Calculated properties

When melt-quenched amorphous Ti$_{0.74}$Nb$_{0.2}$Ta$_{0.06}$O$_{2.13}$ is calculated with r2SCAN+rVV10 (remark: a learned potential made the glass), the vibrational entropy (300 K) is 2.13 k_B per atom and the zero-point energy is 73.7 meV atom⁻¹.

When cobalt monosilicide (CoSi) (C2/m, No. 12) is calculated with GGA-PBEsol (remark: doubtful: it relaxed to a cell whose proportions differ from the given one's by over 8%), the frequency of the lowest Γ-point optical mode (negative values denote imaginary frequencies) is 228.0 cm⁻¹, the coefficient of linear expansion at 300 K averaged over the three principal axes is 9.962 ppm/°C, the α$_{⊥c}$(300 K) is 7.895 ppm/°C, the CTE ∥ c at 300 K is 14.10 ppm/°C, the average Grüneisen parameter at 300 K is 1.904 and the C$_p$ at 300 K is 45.10 J/(mol K). Experimentally, CoSi (P213) has a linear thermal expansion coefficient of 10.6 10⁻⁶/K (300 to 1073 K), a linear thermal expansion coefficient of 10.4 10⁻⁶/K (300 K, dilatometry) and a heat capacity of 10.6 cal/(mol K) (293 K).

We ran r²SCAN on SrMgGaSn$_2$ (I-4m2, No. 119) and found that its E_above_hull is 85 meV atom⁻¹, its atomization energy per atom is 2.96 eV atom⁻¹, its electronic DOS g(E$_F$) is 0.33 per eV per atom, its band-structure Sommerfeld coefficient γ$_{band}$ is 3.90 mJ/(mol K²), its density is 5.12 g/cm3 and its formation energy per atom including spin-orbit coupling is -0.386 eV atom⁻¹.

We ran r²SCAN on cadmium oxyorthosilicate (Cd3SiO5) (P4/nmm, No. 129) and found that its vibrational entropy at 50 K is 22.5 J/(mol K), its vibrational entropy at 100 K is 67.5 J/(mol K), its vibrational entropy at 200 K is 148.5 J/(mol K), its vibrational entropy at 298 K is 212.4 J/(mol K), its vibrational entropy at 600 K is 345.6 J/(mol K) and its vibrational entropy at 1000 K is 454.5 J/(mol K).